Calculated properties

| Formula | Symmetry | Case | observed | Theory | Remark | Result |
|---|---|---|---|---|---|---|
| Co3In2S2(0001) | R-3m | terminated by a half-occupied layer of In over S | - | r²SCAN | - | direction-averaged surface stress (tensile positive) 0.7 N/m |
| a-O0.6364Zr0.1818Al0.1818 | - | interstitial C atom (C_i) | - | HSE | this method failed its lab check; a learned potential made the glass | standard deviation over sites of the -2/-3 transition level above the valence band edge 0.69 eV; standard deviation over sites of the -3/-4 transition level above the valence band edge 0.85 eV; standard deviation over sites of the +4/+2 transition level above the valence band edge 0.28 eV; standard deviation over sites of the +2/0 transition level above the valence band edge 0.27 eV; standard deviation over sites of the 0/-2 transition level above the valence band edge 0.24 eV; standard deviation over sites of the -2/-4 transition level above the valence band edge 0.61 eV |
| Nd2Fe15Al2 | R-3m | - | - | r²SCAN | - | 5d orbital population per Nd atom (occupied states) 2.6; Nd 5d-band center vs. E_F (occupied states) -2.17 eV; 3d orbital population per Fe atom (occupied states) 6.7; Fe 3d-band center vs. E_F (occupied states) -2.46 eV; 3p orbital population per Al atom (occupied states) 2.6; Al 3p-band center vs. E_F (occupied states) -3.76 eV |
| Ca2Zn4Ga3Sn | P-4m2 | - | - | r²SCAN | - | plasma frequency 5.51 eV; √⟨v_F²⟩ 8.52 ×10⁵ m/s; figure of merit ρ_0λ 14.4 ×10⁻¹⁶ Ω m²; min. plasma freq. 4.59 eV; maximum plasma energy ħω_p 5.92 eV; product of resistivity and electron mean free path along the most favourable axis 13.0 ×10⁻¹⁶ Ω m² |
| Tl2CdSnS4 | I-42m | - | - | r²SCAN+rVV10 | - | Pugh's ratio B/G 2.29; v_l 2.94 km/s; transverse sound velocity 1.55 km/s; mean sound velocity v_m 1.73 km/s; Debye temperature 175 K; theoretical minimum κ_L 0.39 W/m-K |
| orthorhombic ZnSb | Pbca | - | band gap 0.5 eV | r²SCAN, corrected for spin-orbit coupling | - | calculated bandgap 0.34 eV |
| YHf2Zn6 | P6/mmm | - | - | r²SCAN | - | reflectivity for light of wavelength 450 nm 41 %; reflectivity for light of wavelength 550 nm 48 %; reflectivity for light of wavelength 633 nm 53 %; reflectivity for light of wavelength 650 nm 55 % |
| Mg8NiRh2 | C2/m | - | - | r²SCAN | - | spectral width of the hyperbolic regime 0.00 eV; avg. Im ε_inter for λ from 800 to 2500 nm 36 |